DFT results

Task: estimate the TASK result for NaFeO6Cl in P312 (remark: doubtful).
Answer: mean electron effective mass 6.80 electron masses

Task: estimate the r2SCAN+rVV10 with HSE06 band edges result for AgAlSe2(110) (I-42d) covered by MnTe(10-10) (P63/mmc).
Answer: valence offset (film less substrate) 0.79 eV and conduction offset (film less substrate) -0.46 eV

Task: estimate the r2SCAN+U+rVV10 result for TlCuPuBr6 in C2/c.
Answer: net magnetic moment 0.00 μB per atom

Task: estimate the r2SCAN+rVV10 and r2SCAN result for MgHg2Cd2Se5 in I-4m2 (remark: signs depend on the cell's orientation).
Answer: piezoelectric strain coefficient (d15) -14.7 pC/N and piezoelectric strain coefficient (d31) -6.5 pC/N

Task: estimate the r²SCAN result for Ni3Co2Se8 in C2/m.
Answer: calculated band gap 0.00 eV

Task: estimate the r²SCAN result for La2NiO4 in P42/ncm.
Answer: Neel temperature 240 K, mean field temperature 530 K, Curie Weiss temperature -488 K and magnon bandwidth 155 meV
As measured, La2NiO4 (Cmce) has a Néel temperature of 320 K (roughly, in a field of 1 T, by SQUID magnetometry, on a single crystal). As measured, La2NiO4 (phase not stated) has a Curie-Weiss temperature of -500 K (approximate, high-temperature Curie-Weiss fit, magnetic susceptibility).

Task: estimate the GGA-PBEsol result for Mg2InBi5 in I4/mmm.
Answer: density 8.947 g/cm³, mean distance to the nearest neighbour 3.391 Å, lattice constant a 6.899 Å, lattice constant c 9.424 Å and mean distance from the Mg site to its 12 nearest neighbours 3.411 Å

Q: What does PET-MAD-S 1.6 (machine-learned potential) give for MgCdHf2Pt3 in Pm?
A: The transverse speed of sound in a polycrystal is 1.766 km/s and the elastic Debye temperature is 222.4 K.

Q: What does r²SCAN give for BiInTeO6 in P-31c?
A: The bulk over shear modulus is 2.23, the longitudinal sound speed is 5.49 km/s, the transverse sound speed is 2.91 km/s, the mean sound speed is 3.25 km/s, the Debye temperature is 403 K and the minimum lattice thermal conductivity is 1.1 W/(m K).

Q: What does r²SCAN give for Na2HgSe2 in I4/mmm?
A: The mean electronic relative permittivity is 4.136 and the long-wavelength refractive index (mean over directions) is 2.034.

Q: What does r2SCAN+rVV10 give for C13H9BrN2 in P-1?
A: The nearest neighbours (C–H) is 1.08 Å, the nearest neighbours (C–N) is 1.16 Å, the nearest neighbours (C–C) is 1.36 Å and the nearest neighbours (C–Br) is 1.91 Å.

Q: What does r2SCAN+U give for CoTi(PO4)2 in P1?
A: The electrons per atom (filled shells, Co 3d) is 7.1, the band centre from the valence band top (filled shells, Co 3d) is -3.37 eV, the electrons per atom (filled shells, Ti 3d) is 1.9, the band centre from the valence band top (filled shells, Ti 3d) is -5.51 eV, the electrons per atom (filled shells, P 3p) is 1.0 and the band centre from the valence band top (filled shells, P 3p) is -6.66 eV.

Task: estimate the r2SCAN+rVV10 result for Sn(100) on rutile-structured TiO2(101).
Answer: spacing 2.38 Å

Task: estimate the r2SCAN+rVV10 result for C5H14Cl4N3Sb in P-1.
Answer: nearest neighbours (N–H) 1.01 Å, nearest neighbours (H–C) 1.09 Å, nearest neighbours (N–C) 1.33 Å, nearest neighbours (Sb–Cl) 2.40 Å and nearest neighbours (H–Cl) 2.53 Å

Task: estimate the r2SCAN with spin–orbit coupling result for Ce3Co11B4 in P6/mmm.
Answer: magnetic anisotropy constant -0.58 MJ/m³, magnetic anisotropy energy -0.070 meV per magnetic atom and spin magnetisation 0.39 T
In experiments on it, the saturation moment per atom is 0.271 μB (20 K, neutron diffraction).

Task: estimate the PET-OMat-S (machine-learned potential) result for CaRuFeGe2 in I-4m2.
Answer: formation energy -0.39 eV per atom

Task: estimate the r²SCAN result for a (110) slab of RhCu in I41/amd (d_slab = 11.7 Å).
Answer: density of states within about 0.2 eV of the Fermi level 1.231 states/eV per atom

Task: estimate the r²SCAN result for a (001) slab of In2Cr3O8 in C2/m (top layer half a plane of O, then half a plane of Cr, half a plane of O and In).
Answer: surface energy 1.31 J/m²

Q: What does r2SCAN+rVV10 give for Ca2SbS in R-3m?
A: The plasma frequency is 3.72 eV, the rms Fermi velocity is 6.01 ×10⁵ m/s, the resistivity times mean free path is 23.4 ×10⁻¹⁶ Ω m², the lowest plasma frequency is 0.18 eV, the highest plasma frequency is 4.55 eV and the resistivity times mean free path along best axis is 15.6 ×10⁻¹⁶ Ω m².

Task: estimate the r²SCAN result for Ta5Ge3 in I4/mcm.
Answer: bulk modulus 210 GPa

Task: estimate the r2SCAN+rVV10 result for Sc2SbTe in R-3m.
Answer: net magnetic moment 0.00 μB per atom

Task: estimate the HSE result for NaEuP4O12 in P21/c.
Answer: calculated band gap 3.60 eV

Q: What does r2SCAN+rVV10 shifted to the HSE06 gap give for Cs3Rb2Cl3F2 in I4/mmm?
A: The onset of direct absorption at 1 per μm is 5.95 eV, the calculated onset above band gap is 0.07 eV, the onset of direct absorption at 10 per μm is 6.77 eV, the direct absorption at 589 nm is 0.00 per μm and the efficiency of an ideal solar cell 0.5 μm thick by direct absorption is 0.0 %.

Task: estimate the r2SCAN+rVV10 result for CuSe2Br6 in P-1.
Answer: energy above hull 24 meV/atom, cohesive energy 2.25 eV/atom and density 4.43 g/cm³